Ca1 Ni8 Sc3 in R3m, no. 160 by DFT (r2SCAN) → reflectance (450 nm) 54 %, reflectance (550 nm) 63 %, reflectance (633 nm) 64 %, reflectance (650 nm) 65 %
Hf1 Mg1 N2 in Pnma, no. 62, negative charge carriers (e⁻) by r2SCAN with spin–orbit coupling → Seebeck coefficient at 600 K (doping 1e+18 per cm³) -579 μV/K, Seebeck coefficient at 600 K (doping 1e+19 per cm³) -381 μV/K, Seebeck coefficient at 600 K (doping 1e+20 per cm³) -192 μV/K, Seebeck coefficient at 600 K (doping 1e+21 per cm³) -61 μV/K
B7 W1 Y3 in Cmcm, no. 63 by r2SCAN with spin–orbit coupling (remark: The undoped crystal's own electrons and holes change the coefficient by 10 μV/K or more up to 10²¹ per cm³ at 300 K, up to 10²¹ at 600 K and up to 10²¹ at 900 K, and the second set's often at heavier doping and lower temperature too. Those values, of which some even have their sign reversed, hang on the overlap, and on giving electrons and holes the same relaxation time. r2SCAN can close a real gap. HSE06 gives these bands no gap) → undoped carriers of each sign (300 K) 2.8e+20 per cm³, undoped carriers of each sign (600 K) 4.6e+20 per cm³, undoped carriers of each sign (900 K) 7.4e+20 per cm³
SrHfO3 (strontium hafnate) in P4mm, no. 99 by DFT (r2SCAN) → energy above hull 39 meV/atom, cohesive energy 6.95 eV/atom, density 7.47 g/cm³, formation energy with spin-orbit coupling -3.612 eV/atom [lab value: SrHfO3 (monoclinic): formation enthalpy -1827 kJ/mol; SrHfO3 (perovskite): density 7.74 g/cm³ (from unit-cell volume)]
Nb8Co2PdSb4 in I-42m by DFT (r2SCAN) → states at the Fermi level 0.72 per eV per atom
PbPt/SiO2 interface by DFT (r2SCAN) (remark: a learned potential made the glass) → effective work function 3.836 eV, work function of the parted electrode 3.814 eV, unrelaxed work of separation 0.079 J/m²
Ag1 C1 Mn1 Sc2 in P4/mmm, no. 123, [001] axis strained uniaxially by +1% by PBEsol+DMFT → largest lasting moment of a d shell in the paramagnet 2.661 μB, largest instantaneous moment of a d shell 3.043 μB
La2PtO4 in I4/mmm by DFT (PBEsol) → density of states within about 0.2 eV of the Fermi level 0.202 states/eV per atom
Mn3 Rh1 in I4/mmm, no. 139 by DFT (r2SCAN) → log moment slope with log volume 0.64, hydrostatic bulk modulus 120 GPa
ordered Mg0.25Cd0.75S0.25Se0.75 in R3m, no. 160, under biaxial strain of -1% in the (0001) plane by DFT (r2SCAN) → lowest optical phonon at the zone centre (negative if imaginary) 28.33 cm⁻¹
tugarinovite-type MoO2(−101) with a Pt(111) overlayer by r2SCAN+rVV10 → spacing 1.81 Å
N1 Si3 Ti5 in P63/mcm, no. 193 by DFT (r2SCAN) → interband ε2 (3 eV) 15, interband ε2 (5 eV) 9.3
BaSr3O4 in Pm-3m, (100) surface, ending in BaSrO2 over Sr2O2, from the bulk band edges by hybrid DFT (HSE06) → surface electron affinity -0.54 eV
Ga2AlP3 in I-4m2, -0.75% biaxial strain in the (001) plane by DFT (r2SCAN) → lowest optical phonon at the zone centre (negative if imaginary) 103.4 cm⁻¹, mean lattice thermal conductivity at 300 K 52.02 W/(m K), lattice thermal conductivity across the c axis at 300 K 54.87 W/(m K), mean lattice thermal conductivity at 300 K with a single isotope of each element 53.76 W/(m K)
Nb(110) on WSi2(001) (molybdenum disilicide structure) by r2SCAN+rVV10 (remark: this method failed its lab check) → work of separation 4.48 J/m², work of adhesion (at most twice the metal's surface energy) 4.48 J/m², contact angle 36 degrees
Li3 Na1 O4 Si1 in I41/a, no. 88, N_O, 16f site at (0.05, 0.42, 0.7) by r2SCAN with HSE06 band edges → unpaired electrons (charge +1) 2, unpaired electrons (charge 0) 1, unpaired electrons (charge -1) 0.00
3C-SiC in F-43m, interstitial Co by hybrid DFT (HSE06) → zero phonon line (hole capture at charge 0) 1.53 eV, relaxation energy (hole capture at charge 0) 0.42 eV, mean phonon energy (hole capture at charge 0) 83 meV, lower bound on the Huang Rhys factor (hole capture at charge 0) 5.0, classical barrier to nonradiative capture (hole capture at charge 0) 0.75 eV, emission peak if radiative (hole capture at charge 0) 1.12 eV
Np1 Ru3 Y2 in P4/mmm, no. 123 by DFT (r2SCAN) → formation energy -0.35 eV per atom
NaI·2H2O in P-1, no. 2, hole carriers by HSE06 with spin–orbit coupling → highest power factor over relaxation time (300 K) 12 ×10¹⁰ W/(m K² s), highest power factor over relaxation time (600 K) 11 ×10¹⁰ W/(m K² s), highest power factor over relaxation time (900 K) 10 ×10¹⁰ W/(m K² s)
Au1 Ga2 Zr2 in P4/mbm, no. 127 by DFT (r2SCAN) → colour CIELAB (L*) 75, colour CIELAB (a*) 1, colour CIELAB (b*) 0.00, colour CIELAB (C*) 1
KSrAsO4·8H2O in I41md, no. 109 by DFT (r2SCAN) → electron Frohlich coupling 3.18, electron polaron binding 171 meV, electron polaron mass 1.1 m_e, hole Frohlich coupling 13.7, mean longitudinal polar phonon 52 meV
In3 Tm1 in Pm-3m, no. 221 by HSE06+D3 → lattice constant a 4.495 Å [lab value: a = 4.455 Å (diffraction)]
Pd3 Rb2 S6 Zr1 in Fmmm, no. 69 by DFT (r2SCAN) → energy above hull 0.0 meV/atom, cohesive energy 4.28 eV/atom, density 4.35 g/cm³
Ge3 N2 Sr7 in Cmmm, no. 65 by DFT (r2SCAN) → wavelength (dip in reflectance) 430 nm, reflectance (dip in reflectance) 36 %